DFT results

Mg-Ni-Al compound MgNiAl₄ in Pmma, neutral Mg monovacancy, Mg-rich
functional: DFT-r2SCAN
formation energy before relaxation: 0.93 eV
variation of the total magnetic moment: 0.0 μB

Sr-Zn-Ga compound Sr₂Zn₃Ga in Cm
functional: DFT-r2SCAN
bandwidth of hyperbolic dispersion: 0.00 eV
⟨ε2^inter⟩ (800–2500 nm): 37

NbRbTeO₆ in Imma
functional: DFT-r2SCAN
Rb 4p orbital occupancy per atom: 6.0
VBM-referenced center of mass of the occupied Rb 4p partial DOS: -8.70 eV
Nb 4d orbital occupancy per atom: 2.5
VBM-referenced center of mass of the occupied Nb 4d partial DOS: -3.46 eV
Te 5s orbital occupancy per atom: 0.6
VBM-referenced center of mass of the occupied Te 5s partial DOS: -9.58 eV

Al₄Ga₄N₇As in Cm, neutral N monovacancy (site 2 of 7), 32-atom cell, from the pure elements
functional: DFT (LDA)
remark: doubtful: it includes the strain energy of another functional's geometry
defect formation energy: 3.62 eV

Cs₃YF₇ (cesium yttrium fluoride) in Cm
functional: DFT-r2SCAN
hole effective mass along the b axis: 2.6 mₑ
hole effective mass at 9° from the c* axis: 22 mₑ

Co-Zn-In compound Co₆ZnIn₅ in Cmmm
functional: DFT-r2SCAN
ωp: 3.20 eV
vF,rms: 4.06 ×10⁵ m/s
ρ0λ product: 21.0 ×10⁻¹⁶ Ω m²
minimum plasma frequency: 2.52 eV
ωp,max: 3.55 eV
best-axis ρλ: 17.7 ×10⁻¹⁶ Ω m²

Sc8FeGa3 in P63mc
functional: DFT-r2SCAN
saturation magnetisation μ_0M_s: 0.024 T
degree of spin polarisation at the Fermi energy: -29 %

GeSn9 in R3m
functional: GFN1-xTB (tight binding)
atomic volume: 33.1 Å³ per atom

ruthenium monosilicide (RuSi) in P6₃/mmc
functional: r²SCAN+rVV10
magnetic moment per atom: 0.00 μB per atom

Al₃Cu₂NiZrSc₂ in Amm2, +0.75% biaxial strain in the (100) plane
functional: DFT-r2SCAN
DOS within ~0.2 eV of EF: 0.486 states/eV per atom
elastic strain energy: 0.138 meV/atom
average in-plane stress (σxx + σyy)/2 (tensile > 0): 0.400 GPa

CaMg5As4 in P-3m1, -1.5% biaxial strain in the (10-10) plane
functional: r²SCAN-L
atomic volume: 21.5 Å³ per atom

Co₄AmO₈ (cobalt americium oxide) in C2/m
functional: r²SCAN+U
atomic volume: 11.1 Å³ per atom

Y-Mg-Al compound YMg₁₁Al in C2/m
functional: DFT-r2SCAN
elastic shear modulus: 33.5 GPa
E-modulus: 80.1 GPa
Poisson coefficient: 0.20
theoretical density: 2.15 g/cm^3
bulk modulus: 44.1 GPa
elastic anisotropy index Aᵁ: 0.11

C20H28S4 in P-1
functional: HSE06+D3
lattice parameter a: 5.913 Å
cell length b: 6.490 Å
lattice parameter c: 13.32 Å
theoretical density: 1.346 g/cm^3
average distance from each atom to its closest neighbor: 1.187 Å
lab value: a = 6.513, b = 13.459, c = 6.114 Å (single crystal, 293.2 K, single-crystal X-ray diffraction, on the paper's own axes)

LaNb₂N₃ (lanthanum niobium nitride) in Immm
functional: DFT-r2SCAN
mean Bader basin volume V_Bader of La: 17.8 Å3
mean Bader basin volume V_Bader of Nb: 12.6 Å3
mean Bader basin volume V_Bader of N: 12.0 Å3

AcGaWO₆ (actinium gallium tungsten oxide) in P312
functional: DFT-r2SCAN
EFG Vzz (W): 1.04 ×10²¹ V/m²
EFG asymmetry (W): 0.00
EFG Vzz (O): 1.89 ×10²¹ V/m²
EFG asymmetry (O): 0.60
size of the O NMR quadrupolar coupling CQ: 1.17 MHz
highest-frequency O NQR line: 0.331 MHz

WFeP₈ (tungsten iron phosphide) in P3̄1c
functional: DFT-r2SCAN
elastic shear modulus: 134 GPa
E-modulus: 314 GPa
Poisson coefficient: 0.17
theoretical density: 5.63 g/cm^3
bulk modulus: 160 GPa
elastic anisotropy index Aᵁ: 0.04

germylsodium (NaGeH₃) in R3m
functional: DD-r²SCANH
calculated energy band gap: 3.94 eV

CoTiS2 in Pnma
functional: DFT-r2SCAN
mean net atomic charge of Co from Bader analysis: 0.28 e
mean net atomic charge of Ti from Bader analysis: 1.63 e
mean net atomic charge of S from Bader analysis: -0.95 e

KNaFe₂Cl₆ (potassium sodium iron chloride) in C2/c
functional: r²SCAN+U+rVV10
size of the Na NMR quadrupolar coupling CQ: 0.569 MHz
highest-frequency Na NQR line: 0.325 MHz
EFG Vzz (Fe): 16.1 ×10²¹ V/m²
EFG asymmetry (Fe): 0.23

glassy Ga–Ge–Te (8 at.% Ga, 25 at.% Ge and 67 at.% Te)
functional: r²SCAN+rVV10
remark: a learned potential made the glass; its conductivities tend to be high
k_min(300 K) in the Cahill-Pohl model: 0.26 W/m·K
high-temperature minimum thermal conductivity (Cahill model): 0.26 W/m·K
longitudinal elastic wave speed: 2.36 km s⁻¹
shear wave speed: 1.30 km s⁻¹

barium tetrafluorostannate (BaSnF₄) in P4/mmm
functional: DFT-PBEsol
atomic volume: 17.7 Å³ per atom

wurtzite zinc oxide in P6₃mc, Ga substitutional on Zn neighboring a S substitutional on O
functional: DFT-HSE06
spin magnetic moment in the +1 charge state: 0 μB

SrLaFe9Pt3InSb36 in P3, (11-20) surface, no spin
functional: DFT-r2SCAN
remark: may be polar
surface energy per unit area: 0.98 J/m2